Simulation summary

At the r2SCAN meta-GGA level, GaPSeS3 [P1, No. 1] shows a refractive indices for light polarised (at θ = 65° from z and φ = −105° from x) of 2.308, a refractive indices for light polarised (at θ = 78° from z and φ = 159° from x) of 2.317 and a refractive indices for light polarised (at θ = 28° from z and φ = 45° from x) of 2.387. At the r2SCAN meta-GGA level, KLaSi(CN2)4 [P2_12_12, No. 18] shows a refractive indices for light polarised (along a) of 1.682, a refractive indices for light polarised (along b) of 1.939 and a refractive indices for light polarised (along c) of 1.599. According to r2SCAN meta-GGA, ZnGaON [Pmc2_1, No. 26] has a refractive indices for light polarised (along a) of 2.255, a refractive indices for light polarised (along b) of 2.227 and a refractive indices for light polarised (along c) of 2.265. At the r2SCAN and r2SCAN+rVV10 level, Bi3InSe6 (bismuth indium selenide) [R3m, No. 160] shows a refractive indices for light polarised (across c) of 3.944 and a refractive indices for light polarised (along c) of 3.247. According to r2SCAN meta-GGA, ordered Cd0.5Zn0.5S [Pmn2_1, No. 31] has a refractive indices for light polarised (along a) of 2.316, a refractive indices for light polarised (along b) of 2.347 and a refractive indices for light polarised (along c) of 2.333. According to r2SCAN meta-GGA, SeS [C2, No. 5] has a refractive indices for light polarised (along b) of 2.273, a refractive indices for light polarised (at θ = 88° from z and φ = 180° from x) of 2.473 and a refractive indices for light polarised (at θ = 2° from z and φ = 0° from x) of 2.941. At the r2SCAN meta-GGA level, SiTe [Cmc2_1, No. 36] shows a refractive indices for light polarised (along a) of 3.457, a refractive indices for light polarised (along b) of 2.993 and a refractive indices for light polarised (along c) of 3.332. Measurements on CdGa2Te4 (I-4) find a refractive index of 3 (spectroscopic ellipsometry). At the r2SCAN and r2SCAN+rVV10 level, defect chalcopyrite CdGa2Te4 shows a refractive indices for light polarised (across c) of 2.940 and a refractive indices for light polarised (along c) of 2.966.